Calculated properties

Q: What does DFT (r2SCAN) give for the (101) surface plane of monoclinic Nb3LiO8 (P21/c) (outermost layer 4 O, subsurface 4 O and LiNb3, from the bulk band edges)?
A: The surface electron affinity (EA) is 5.20 eV.

Q: What does hybrid DFT (HSE06) give for cubic AgCu4Y (F-43m)?
A: The lowest optical phonon frequency at Γ (imaginary shown as negative) is 102.5 cm⁻¹.

Q: What does the Bethe-Salpeter equation (on r2SCAN's bands) give for orthorhombic Dy2SrO4 (Pnma)?
A: The E_b^BSE (lowest singlet exciton) is 0.508 eV, the offset above S_1 of the lowest singlet exciton that is not optically dark is 289 meV and the singlet–triplet exchange splitting of the lowest exciton is 32.4 meV.

Task: estimate the PBEsol+U result for rhombohedral MoV3O6 (R3).
Answer: strongest infrared line wavenumber 467 cm⁻¹, maximum IR mode intensity 4930 km/mol, infrared intensity sum 10305 km/mol and highest polar LO phonon frequency 663 cm⁻¹

Task: estimate the r2SCAN+rVV10 with HSE06 band edges result for the Ca4Bi2O(001) [I4/mmm]/BaAgSb(10-10) [P63/mmc] heterojunction.
Answer: VBO (film − the substrate) -0.89 eV and CBO (film − the substrate) -0.32 eV

Q: What does DFT (r2SCAN) give for rhombohedral Cu3Si2 (R-3m)?
A: The bulk resistivity times mean free path along the axis where the product is largest is 16.4 ×10⁻¹⁶ Ω m².

Task: estimate the DFT (r2SCAN) result for tetragonal Ga16Rh3Y4 (P4/mmm).
Answer: Y-4d N(E_F) per eV per Y atom 0.20, Rh-4d N(E_F) per eV per Rh atom 0.16, Ga-4s N(E_F) per eV per Ga atom 0.021 and Ga-4p N(E_F) per eV per Ga atom 0.12

Q: What does DFT (r2SCAN) give for Rb2NbOF5 (I4mm)?
A: The DOS effective mass m_d* of the conduction band is 16 m₀, the effective density of states in the conduction band at 300 K is 1.5e+21 cm⁻³, the gap to the next-higher conduction band is 0.84 eV, the density of states effective mass of holes is 38 m₀, the N_V (300 K) is 5.9e+21 cm⁻³ and the splitting of the top two valence bands is 0.13 eV.

Task: estimate the hybrid DFT (HSE06) result for monoclinic NbON (C2/m).
Answer: theoretical electronic band gap 2.84 eV
When NbON (P21/c) is measured, the band gap is 2.1 eV (film).

Q: What does DFT (r2SCAN) give for orthorhombic Pt3Rh2La (Cmmm)?
A: The G is 80.9 GPa, the Young modulus is 213 GPa, the transverse contraction ratio is 0.32, the calculated density is 14.2 g/cm³, the bulk modulus −V(∂P/∂V) is 191 GPa and the universal anisotropy index A^U is 0.20.

Task: estimate the DFT (r2SCAN) result for monoclinic Pt4Ca3Ba2 (P21/c).
Answer: distance between nearest platinum atoms 2.76 Å, Ca–Pt nearest-neighbor distance 2.97 Å and Ba–Pt nearest-neighbor distance 3.24 Å

Task: estimate the DFT (r2SCAN) result for monoclinic PtCu2Er2Ba3O10 (C2/m) (evaluated at temperature T = 600 K).
Answer: κ_L 2.1 W m-1 K-1, isotopically pure κ_ph 2.1 W m-1 K-1, κ_L at 100 nm grain size 1.7 W m-1 K-1, phonon thermal diffusivity D_ph 0.76 mm²/s, C_V 2.77 MJ/(m³ K) and anharmonic phonon line width in % of frequency (heat-capacity-weighted average) 4.9